Laboratory data

When KC3O5N5H2 (P21/c, Z = 4, 173 K, diffraction) is measured, the unit cell volume is 735.6 Å³, or 11.49 Å³ per atom. Researchers measured ZrSe2 (C6, P-3m1, 3 atoms per cell, 298 K, Zr-rich Zr1+xSe2) and found that its unit cell volume is 75.3 Å³, or 25.10 Å³ per atom.